Calculated properties

With PBEsol, we obtain for Sr$_2$CaS$_3$ (P$\bar{3}$m1) an entropy (298.15 K) of 192.48 J/(mol K). Calculations on SrAl$_2$P$_2$ (P6$_3$/mmc) with PBEsol yield an entropy (298.15 K) of 132.20 J/(mol K). Calculations on hexagonal close-packed Pd with r2SCAN yield an entropy (298.15 K) of 38.99 J/(mol K). Experiment gives Pd (Fm-3m) a standard entropy of 37.6 J/(mol K) (298.15 K, evaluated compilation). With PET-OMAD-S (machine-learned potential), we obtain for BaSrAg2P2 (P-3m1) an entropy (298.15 K) of 235.80 J/(mol K). Calculations on BaCaSe2 (R-3m) with r2SCAN yield an entropy (298.15 K) of 161.24 J/(mol K). Calculations on PdB (P$\bar{3}$m1) with PBEsol yield an entropy (298.15 K) of 41.10 J/(mol K). With r2SCAN, we obtain for AuPt$_2$ (P$\bar{3}$m1) an entropy (298.15 K) of 132.69 J/(mol K). With r2SCAN, we obtain for Ti2TaSb (P4/mmm) an entropy (298.15 K) of 126.68 J/(mol K). Calculations on alpha-B (R-3m) (at 5 GPa) with r2SCAN yield an entropy (298.15 K) of 4.975 J/(mol K). Measurements on B (hexagonal) at ambient pressure find a standard entropy of 5.9 J/(mol K) (298 K). Calculations on MgSO4 (I41/amd) with r2SCAN yield an entropy (298.15 K) of 90.66 J/(mol K). In the lab, MgSO4 (orthorhombic) shows a standard entropy of 91.6 J/(mol K) (298 K). Calculations on TaAl$_3$ (P4/mmm) with PBEsol yield an entropy (298.15 K) of 113.68 J/(mol K). With r2SCAN, we obtain for BaMg$_2$As$_2$ (I4/mmm) an entropy (298.15 K) of 177.70 J/(mol K). Calculations on NaLiS (P4/nmm) with PET-OMAD-S (machine-learned potential) yield an entropy (298.15 K) of 78.81 J/(mol K). Calculations on anti-CdI2-type Ti$_2$O with r2SCAN yield an entropy (298.15 K) of 57.18 J/(mol K). Calculations on RbLuSe2 (R-3m) with PET-OMAD-S (machine-learned potential) yield an entropy (298.15 K) of 172.44 J/(mol K). Calculations on 2H delafossite CuGaO$_2$ with PBEsol yield an entropy (298.15 K) of 84.60 J/(mol K). When CuGaO2 (R-3m) is measured, the standard entropy is 83.3 J/(mol K) (298 K). Calculations on Ti$_2$TaBi (P4/mmm) with PBEsol yield an entropy (298.15 K) of 138.08 J/(mol K). Calculations on CaYS2 (P4/mmm) with PET-OMAD-S (machine-learned potential) yield an entropy (298.15 K) of 112.80 J/(mol K). With r2SCAN, we obtain for RbCl (R3m) an entropy (298.15 K) of 94.10 J/(mol K). Measurements on RbCl (Fm-3m) find a standard entropy of 95.9 J/(mol K) (298 K). With PET-OMAD-S (machine-learned potential), we obtain for CsLiSe (P4/nmm) an entropy (298.15 K) of 120.39 J/(mol K). With PET-OMAD-S (machine-learned potential), we obtain for tetragonal HfO$_2$ (under 5 GPa pressure) an entropy (298.15 K) of 59.25 J/(mol K). Measurements on HfO2 (hafnia) at ambient pressure find a standard entropy of 14.18 cal/(mol K) (298.15 K). Calculations on TaMo$_3$ (P4/mmm) with PBEsol yield an entropy (298.15 K) of 117.80 J/(mol K). With r2SCAN, we obtain for Zr2S (P-3m1) an entropy (298.15 K) of 87.03 J/(mol K). With r2SCAN, we obtain for In$_2$Te$_5$ (I4/m) an entropy (298.15 K) of 332.78 J/(mol K).